DFT results

* Au2IrCoLa5 in No. 36: r²SCAN calculated energy gap 0.00 eV
* InGaS2 in I4/mcm: PBEsol frequency of the highest optical mode at Γ in the computed cell 384.8 cm^-1
* Zn2MgSe3 in No. 9, hole-type charge carriers: HSE06+SOC thermoelectric power (TEP) at 900 K with doping of 1e+18 per cubic centimetre 692 μV K⁻¹, thermoelectric power (TEP) at 900 K with doping of 1e+19 per cubic centimetre 494 μV K⁻¹, thermoelectric power (TEP) at 900 K with doping of 1e+20 per cubic centimetre 300 μV K⁻¹, thermoelectric power (TEP) at 900 K with doping of 1e+21 per cubic centimetre 135 μV K⁻¹
* Ca3SeS2 in P-3m1, N on Se's site: r2SCAN with HSE06 band edges 300 K emission peak width (FWHM) for capture of a CBM electron by the 0 charge state 0.53 eV
* CdZn4S3Se2 in R3m: PBEsol (remark: without LO-TO splitting) highest-frequency Γ mode without LO–TO splitting 333 cm^-1
* monoclinic TaBiBa2O6: MACE-MPA-0 (machine-learned potential) volume per atom 16.3 A^3/atom
* BaGaTaO5 in C2/c, (110) surface, 10.7 Å film: r²SCAN surface energy σ 0.69 J/m²
* Cd2CaAs2 in No. 164: HSE06+SOC S (undoped, 600 K) -492 μV K⁻¹, S (undoped, 900 K) -320 μV K⁻¹
* Sr3VB3O9 in No. 148: r2SCAN+U V 3d PDOS per atom integrated over occupied states 3.1, occupied V 3d band centre relative to the VBM -2.19 eV, B 2p PDOS per atom integrated over occupied states 1.0, occupied B 2p band centre relative to the VBM -5.71 eV, O 2p PDOS per atom integrated over occupied states 5.1, occupied O 2p band centre relative to the VBM -3.97 eV
* In5Sb in No. 38: r²SCAN In 5s projected DOS at the Fermi level (states/eV per In atom) 0.11, In 5p projected DOS at the Fermi level (states/eV per In atom) 0.24, Sb 5s projected DOS at the Fermi level (states/eV per Sb atom) 0.038, Sb 5p projected DOS at the Fermi level (states/eV per Sb atom) 0.37
* manganese metavanadate in No. 15: r2SCAN+U mean vibrational wavenumber of the Mn sublattice 187 cm^-1, mean vibrational wavenumber of the V sublattice 402 cm^-1, mean vibrational wavenumber of the O sublattice 421 cm^-1
* ZnZrSb2 in No. 123: r²SCAN magnitude of the Zn quadrupole coupling constant 19.3 MHz, frequency of the uppermost Zn NQR line 5.78 MHz, zz component of the Sb electric-field-gradient tensor in its principal axis system 20.9 ×10²¹ V/m², (V_xx − V_yy)/V_zz at the Sb site 0.00, magnitude of the Sb quadrupole coupling constant 275 MHz, frequency of the uppermost Sb NQR line 82.4 MHz
* NbSBr3 in No. 15: r2SCAN+rVV10 m_e* (⊥ ab) 1.3 m₀, electron effective mass along the a axis 13 m₀, m_e* along b 14 m₀
* nickel metaborate in No. 122: r2SCAN+U calculated energy gap 1.92 eV
* Co2Sc6Ge in No. 71: r²SCAN B_0 85 GPa
* C2/c Nb2O5(100) on P63/mmc MoS2(0001): r2SCAN+rVV10 with HSE06 band edges band offset VBM(Nb2O5) − VBM(MoS2) -2.87 eV, band offset CBM(Nb2O5) − CBM(MoS2) -0.208 eV
* Hg3TeSe2 in Cc: r2SCAN+rVV10 formation enthalpy -0.20 eV/atom
* ZnPt6Sc in No. 123, (111) face: r²SCAN surface energy σ 1.97 J/m²
* Cu4Au5Mg in No. 123: MS-PBEl calculated energy gap 0.00 eV
* CuGa2AsS2 in I-4m2, +2% uniaxial strain along [100], other dimensions held: HSE06 calculated direct band gap 0.991 eV, strain energy E_s 3.619 meV atom⁻¹, uniaxial normal stress (compression negative) 2.774 GPa
* V2B3 in No. 63, (010) face, top layer V, then B: r²SCAN shift of the outer V atoms toward the vacuum, relative to the slab midplane -0.07 Å
* MnCo2Ge in No. 225: revPBE+D3 spin moment per Co atom 1.04 Bohr magnetons, spin moment per Mn atom 2.94 Bohr magnetons; vs measured: ordered moment = 0.93 μB (for Co, XMCD), ordered moment = 3.25 μB (for Mn, XMCD)
* AlInSb2 in No. 160: SevenNet-0 (machine-learned potential) frequency of the lowest Γ-point optical mode (negative values denote imaginary frequencies) 29.67 cm^-1
* MoTa15Ag16O48 in No. 1: r²SCAN calculated energy gap 0.50 eV
* Rb2Co3S4 in Ibam: r²SCAN m_e* (DOS) 5.7 m₀, effective density of states for electrons at T = 300 K 3.4e+20 cm^-3, energy difference from the first conduction band to the next with the same spin 0.00 eV, effective hole mass 12 m₀, density-of-states mass m_d* for holes 17 m₀, VB effective density of states at 300 K 1.8e+21 cm^-3
* MoTe4Br in No. 2: r2SCAN+rVV10 shifted to the HSE06 gap static index of refraction (electronic only) 3.37, high-frequency relative permittivity 11.4, n at 589 nm 4.27, zero-frequency electronic birefringence Δn(0) 0.488, optical birefringence at 589 nm 1.007, threshold energy for direct absorption of 1 per micrometer 1.40 eV
* VCrInC in P-3m1: r²SCAN plasma frequency ω_p 2.06 eV, rms Fermi velocity ⟨v_F²⟩^(1/2) 2.78 ×10⁵ m/s, electrical resistivity times electron MFP 36.9 ×10⁻¹⁶ Ω m², minimum plasma energy ħω_p 0.80 eV, ω_p,max 2.46 eV, ρλ product along the best axis 26.0 ×10⁻¹⁶ Ω m²
* RbK4CuAs2 in P63/mmc: r2SCAN+rVV10 shifted to the HSE06 gap static index of refraction (electronic only) 2.41, high-frequency relative permittivity 5.79, n at 589 nm 3.10, zero-frequency electronic birefringence Δn(0) 0.449, optical birefringence at 589 nm 1.026, threshold energy for direct absorption of 1 per micrometer 1.69 eV
* SrP2O6 in P21/c, at 300 K: r²SCAN cubic anharmonicity of the forces at classical thermal amplitudes as a percentage of the harmonic term 13, 100 × τ_4ph⁻¹/τ_total⁻¹ for heat-carrying modes 16, percentage of κ_lat carried by phonon coherences 16
* CoSbTe in Pmn21: HSE06 calculated energy gap 0.00 eV
* LiSr4B3N6 in Im-3m, (321) surface: r2SCAN+rVV10 (remark: may be polar) surface energy σ 1.27 J/m²
* Nb4PbSrO12 in No. 10, at the lattice parameters of BaSrNb4O12: r²SCAN calculated energy gap 2.95 eV